First-principles data

Crystal & Space group & System & Method & Remark & Result & experiment \\
\hline
hexagonal Hf2N2Se & P6_3/mmc & - & DFT (PBEsol) & - & softest optical mode frequency at q = 0 (negative if unstable) 53.65 cm-1; average κL at 300 K 17.80 W m-1 K-1; lattice thermal conductivity perpendicular to the c axis at 300 K 21.90 W m-1 K-1; κph ∥ c at 300 K 9.610 W m-1 K-1; average κL at 300 K (isotopically pure) 19.44 W m-1 K-1 & - \\
Ra2ZnTeO6 & Fm-3m & - & DFT (r2SCAN) & - & energy above the hull (EAH) 0.0 meV atom⁻¹; crystal binding energy relative to isolated atoms 4.47 eV atom⁻¹; ρ_calc 8.67 g/cm³; energy of formation including the spin-orbit interaction -2.092 eV atom⁻¹ & - \\
rhombohedral Ca2Pd3Cu & R-3m & (01-15) surface & DFT (r2SCAN) & - & surface energy γ 1.18 J/m² & - \\
monoclinic Ca2MgAu2 & C2/m & - & DFT (r2SCAN) & - & theoretical bandgap energy 0.00 eV & - \\
tetragonal ZrHfAg & P4/nmm & - & DFT (r2SCAN) & - & formation energy per atom -0.03 eV atom⁻¹ & - \\
hexagonal Sc5GaSn3 & P6_3/mcm & - & DFT (r2SCAN) & - & largest on-site spin moment (sphere-integrated) 0.20 Bohr magnetons & - \\
orthorhombic Zr3HfTi2GeSi2 & Amm2 & - & hybrid DFT (HSE06) & - & theoretical bandgap energy 0.00 eV & - \\
tetragonal HfTiZnIn & P4mm & (001) biaxial strain, ε = -1.2% & DFT-LDA & - & average DOS within approximately ±0.2 eV of the Fermi level 0.867 states/eV per atom; mean carrier speed at the Fermi energy 2.980 10⁵ m/s; strain-induced change in total energy 3.061 meV atom⁻¹; average in-plane stress (tensile positive) -2.273 GPa & - \\
monoclinic C8H6O3W & P2_1/c & - & r2SCAN+rVV10 & - & theoretical bandgap energy 3.63 eV & - \\
orthorhombic YCrS3 & Pnma & - & r2SCAN shifted to the HSE06 gap & - & theoretical optical absorption onset relative to Eg 0.17 eV; lowest photon energy with direct absorption coefficient α_dir ≥ 10 μm⁻¹ 1.70 eV; absorption coefficient at 589 nm from direct transitions 11 per μm; ideal solar cell efficiency for a 0.5 μm thick absorber with direct absorption only 28.5 % & - \\
cubic RhInBi & F-43m & (110) surface, film thickness 6.8 Å & DFT (r2SCAN) & - & avg. NN distance rNN 2.739 angstrom; film thickness (nucleus to nucleus) 4.755 angstrom; shortest interatomic distance d_min 2.665 angstrom & - \\
monoclinic LiRuF4 & P2_1/c & - & DFT (r2SCAN) & - & theoretical Eg^dir 1.03 eV & - \\
monoclinic Y2ScZr3N6 & C2/m & - & DFT (r2SCAN) & - & average Bader charge of Y 1.83 e; average Bader charge of Sc 1.78 e; average Bader charge of Zr 2.10 e; average Bader charge of N -1.96 e & - \\
zinc blende ZnSe & F-43m & interstitial hydrogen adjacent to substitutional aluminum on the zinc site (H_i–Al_Zn) & hybrid DFT (HSE06) & shallow levels aren't counted & q_max (most positive stable charge) 2 e; lowest stable q 0 e & - \\
orthorhombic Pt2PdGa & Fmmm & - & DFT (r2SCAN) & - & bulk resistivity times mean free path along the axis where the product is largest 14.2 ×10⁻¹⁶ Ω m² & - \\
Ti2MoZn & P4/mmm & - & DFT (r2SCAN) & - & magnitude of CQ(Mo) 4.26 MHz; maximum molybdenum nuclear quadrupole resonance (NQR) frequency 1.28 MHz; Vzz(Zn) 0.89 ×10²¹ V/m²; Zn-site field-gradient asymmetry parameter 0.00; magnitude of CQ(Zn) 2.63 MHz; maximum zinc nuclear quadrupole resonance (NQR) frequency 0.789 MHz & - \\
tetragonal Rb2Na4Co2O5 & P4_2/mnm & - & r2SCAN+U shifted to the HSE06 gap & - & n∞ 1.78; high-frequency dielectric constant 3.18; real refractive index (589 nm) 1.84; birefringence Δn at long wavelengths 0.011; birefringence Δn at 589 nm 0.004; νd 18 & - \\
cubic XeF2 & Fm-3m & - & DFT-LDA & doubtful: it includes the strain energy of another functional's geometry & formation energy per atom -0.10 eV atom⁻¹ & XeF2 (solid, I4/mmm): formation enthalpy = -162.8 kJ/mol (298.15 K) \\
tetragonal Ag2ZnHfTe4 & I-42m & - & DFT (PBEsol) & - & θD^el 125.7 K & - \\
InGaZnO4 & P2/m & Sn on Ga's site next to Zn on Ga's site, an ordered alloy & DFT (r2SCAN) & - & relative energy of the most stable configuration found at 4.51 Å separation (q = 0, closest pair set to zero) 0.24 eV; relative energy of the most stable configuration found at 4.61 Å separation (q = 0, closest pair set to zero) 0.25 eV & - \\
monoclinic In4(P2S6)3 & P2_1/c & - & HSEsol & - & cell volume per atom 22.8 Å^3/atom & volume = 22.39 Å³/atom (diffraction) \\
tetragonal FrZn4P3 & P4/mmm & - & r2SCAN shifted to the HSE06 gap & - & refractive index at 589 nm (E ⊥ c) 3.35; n (E ∥ c, λ = 589 nm) 3.23 & - \\
monoclinic NdSeS & P2_1/c & - & DFT (r2SCAN) & - & formation energy per atom -1.97 eV atom⁻¹ & - \\
orthorhombic La5Pd2Au2 & Cmce & - & DFT (r2SCAN) & - & mean atoms-in-molecules (AIM) basin volume for La 24.4 Å3; mean atoms-in-molecules (AIM) basin volume for Pd 29.4 Å3; mean atoms-in-molecules (AIM) basin volume for Au 35.5 Å3 & - \\
hexagonal Cs3UF8 & P6_3mc & - & r2SCAN+U & - & energy above the hull (EAH) 0.0 meV atom⁻¹; ρ_calc 5.12 g/cm³ & - \\
cubic Pt6ZnSb & Fm-3m & - & DFT (PBEsol) & - & average DOS within approximately ±0.2 eV of the Fermi level 0.613 states/eV per atom; Hill shear modulus 66.60 GPa; Young's modulus (Voigt–Reuss–Hill average) 182.5 GPa; second-order elastic constant C11 300.7 GPa; second-order elastic constant C12 200.5 GPa; second-order elastic constant C44 80.59 GPa & - \\
orthorhombic Y2ZnAl3 & Fmmm & - & DFT (r2SCAN) & - & elastic constant C44 73.5 GPa; elastic constant C55 73.0 GPa; elastic constant C66 73.7 GPa & - \\
tetragonal Ba2MoO4 & I4/mmm & - & DFT (r2SCAN) & - & NN Mo–O separation 2.01 angstrom; NN Ba–O separation 2.69 angstrom & - \\
orthorhombic V3NiRh4 & Pmma & - & DFT (r2SCAN) & - & V 3d PDOS at EF (states/eV/V atom) 0.87; Ni 3d PDOS at EF (states/eV/Ni atom) 0.78; Rh 4d PDOS at EF (states/eV/Rh atom) 0.47 & - \\
monoclinic PtPd3P & C2/m & - & hybrid DFT (HSE06) & doubtful: it includes the strain energy of another functional's geometry & formation energy per atom -0.54 eV atom⁻¹ & - \\
trigonal SrCrTeO6 & P-31c & - & DFT (r2SCAN) & - & formation energy per atom -2.06 eV atom⁻¹ & - \\
monoclinic ordered Sr0.5Ca1.5AuO2Cl & Pm & - & DFT-LDA & doubtful: it includes the strain energy of another functional's geometry & formation energy referenced to the R-3m phases of Ca2AuO2Cl and Sr2AuO2Cl 8.682 meV atom⁻¹ & - \\